compound; space group; case; experiment; theory; remark; result
rhombohedral BaZnF6; R-3m; -; -; DFT (r2SCAN); -; conduction-band effective mass parallel to the ab plane 7.8 m₀
tetragonal TiAu2; I4/mmm; (001)-oriented surface, terminated by Au over Ti; -; DFT (r2SCAN); -; magnetization integrated within the sphere around each topmost Ti atom 0.73 Bohr magnetons
trigonal NaAgMnTe2; P3m1; -; -; hybrid DFT (HSE06); not the ground state; "computed maximum gap around the Fermi energy 1.454 eV; computed occupied-unoccupied gap 1.454 eV; maximum atom-resolved spin moment 4.646 Bohr magnetons"
tetragonal Ca4Nd4Cu3Al2O16; I4/mmm; -; -; hybrid DFT (HSE06); 4f levels left out; computed energy gap 2.40 eV
ScAgHfS4; Imma; -; -; LMBJ; -; computed energy gap 1.42 eV
tetragonal Sc2ZnGa2; P4/mbm; -; -; DFT (r2SCAN); -; "ε1 at 633 nm -3.7; dielectric loss factor ε″ at 633 nm wavelength 19"
monoclinic CsTlTe; C2/m; -; -; r²SCAN+rVV10; -; effective mass of electrons 0.46 m₀
trigonal Cu2ScGaO4; P-3m1; -; -; DFT (r2SCAN); -; "formation energy relative to the convex hull 38 meV atom⁻¹; cohesive energy of the solid 5.27 eV atom⁻¹; volumetric mass density 5.37 g/cm³"
Li2CeFeH8; P2/m; -; -; DFT (r2SCAN); -; "Ce atomic magnetic moment μ(Ce) 0.86 Bohr magnetons; Fe atomic magnetic moment μ(Fe) -0.77 Bohr magnetons"
orthorhombic BaRh5Sb2; Immm; -; -; DFT (r2SCAN); -; g(EF) 0.61 per eV per atom
monoclinic CsCuAs; C2/m; -; -; r²SCAN+D3(BJ); -; formation energy -0.34 eV atom⁻¹
junction between ZnO and Mg0.375Cd0.1875Zn0.4375O, coherently strained to (10−10)-oriented ZnO; -; -; -; HSE06+SOC; -; "Ec(second layer) - Ec(first layer) 0.0508 eV; computed band gap of the first layer 2.47 eV; computed band gap of the second layer 2.71 eV"
Ba3Zn8Ga3; C2/m; -; -; DFT (r2SCAN); -; elastic tensor component C46 7.8 GPa
monoclinic BaCoN3; C2/m; at T = 300 K; -; DFT (r2SCAN); -; "cutoff frequency for 50% of the phonon heat transport in 100 nm grains 39 cm^-1; cutoff frequency for 90% of the phonon heat transport in 100 nm grains 94 cm^-1"
TiS2; R3m; on the lattice of TiSe2; unstrained TiS2 (P-3m1): band gap = 0.2 eV (approximate, degenerate semiconductor); HSE12; -; computed energy gap 1.15 eV
rhombohedral Ca2TeS; R-3m; -; -; r²SCAN+rVV10; -; "n(Te 5s) per atom summed over filled states 1.8; occupied Te 5s band centre relative to the VBM -10.17 eV; n(Te 5p) per atom summed over filled states 5.4; occupied Te 5p band centre relative to the VBM -1.69 eV; n(S 3p) per atom summed over filled states 5.4; occupied S 3p band centre relative to the VBM -2.65 eV"
tetragonal CSe2; P42/mnm; at 3 GPa; -; r²SCAN+D3(BJ); doubtful; reciprocal of the direction-averaged inverse hole effective mass 0.537 m₀
K2ZnV2O7; P-421m; temperature: 300; -; Boltzmann equation in the hybrid HSE06; -; "average lattice thermal conductivity at 300 K from the Boltzmann transport equation (HSE06) 0.95 W/m·K; lattice contribution to the thermal conductivity at 300 K, minimized over direction (Boltzmann equation, HSE06 hybrid functional) 0.58 W/m·K; ratio of κL along the most conductive direction to that along the least conductive at 300 K (Boltzmann transport, HSE06) 1.96; average fractional linewidth Γ/ω at T = 300 K from the HSE06 phonon BTE 6.00 %; κC/(κP + κC) at 300 K (phonon BTE, HSE06) 38.81 %"
monoclinic K2Ag2NiCl6; C2/m; -; -; r²SCAN+U+rVV10; -; μ_0M_s 0.076 T
orthorhombic PbZn2O3; Immm; at 2.5 GPa; -; hybrid DFT (HSE06); -; "computed smallest direct gap 2.889 eV; reciprocal of the direction-averaged inverse hole effective mass 0.700 m₀"
Li5SrMgBi2Sb; R3m; temperature: 600, bands: hse06, carriers: holes, doping: 19; -; strained cells' levels (r²SCAN, without spin-orbit coupling); -; deformation potential constant for holes 2.6 eV
trigonal K3InV2O8; P-3m1; -; -; DFT (r2SCAN); -; "avg. Bader vol. (K) 18.9 Å³; avg. Bader vol. (In) 11.3 Å³; avg. Bader vol. (V) 7.4 Å³; avg. Bader vol. (O) 16.7 Å³"
zircon-type LuVO4; -; Ru(V) center, sublattice concentration 1/6; undoped LuVO4 (I41/amd): band gap = 3.76 eV (optical absorption); hybrid DFT (HSE06); doubtful; computed maximum gap around the Fermi energy 1.453 eV
rhombohedral Li4U3TiS8; R-3m; -; -; hybrid DFT (HSE06); -; computed energy gap 0.00 eV
ScZrPt6; P4/mmm; -; -; DFT (r2SCAN); -; "λ at the reflectance dip 530 nm; reflectivity at the bottom of the spectral dip 55 %"
orthorhombic TeSeO4; Ima2; -; -; derived from HSE06, and from the study of self-trapping (r²SCAN, with the carrier's self-interaction removed), with any spin-orbit correction; -; computed separation of the self-trapped hole level from the CBM (any SOC correction included in the gap) 2.63 eV
T′-Sm2CuO4; I4/mmm; -; highest zone-centre phonon = 534 cm⁻¹ (single crystal, 300 K, infrared reflectance); DFT (r2SCAN); without LO-TO splitting; highest phonon wavenumber at q = 0 (without LO–TO splitting) 531 cm^-1
rhombohedral Ca2Mn2Zn15; R-3m; -; -; DFT (r2SCAN); -; computed energy gap 0.00 eV
orthorhombic Sc5As2P2; Cmce; -; -; DFT (r2SCAN); -; formation energy -1.44 eV atom⁻¹
Cu3Ni3Te8; R-3m; -; -; DFT (r2SCAN); -; Ni atomic magnetic moment μ(Ni) 0.41 Bohr magnetons
orthorhombic BaSnBi2; Cmcm; -; -; r²SCAN+rVV10; -; "first-neighbor distance r(Bi–Bi) 3.18 angstrom; distance between the nearest tin and bismuth atoms 3.27 angstrom; distance between the nearest barium and tin atoms 3.53 angstrom"
cubic BaLaIn4; F-43m; -; -; DFT (r2SCAN); -; "barium electric field gradient (Vzz) 0.00 ×10²¹ V/m²; lanthanum electric field gradient (Vzz) 0.00 ×10²¹ V/m²; indium electric field gradient (Vzz) 7.58 ×10²¹ V/m²; asymmetry parameter η of the In EFG tensor 0.00; magnitude of CQ(In) 142 MHz; highest In NQR frequency 23.6 MHz"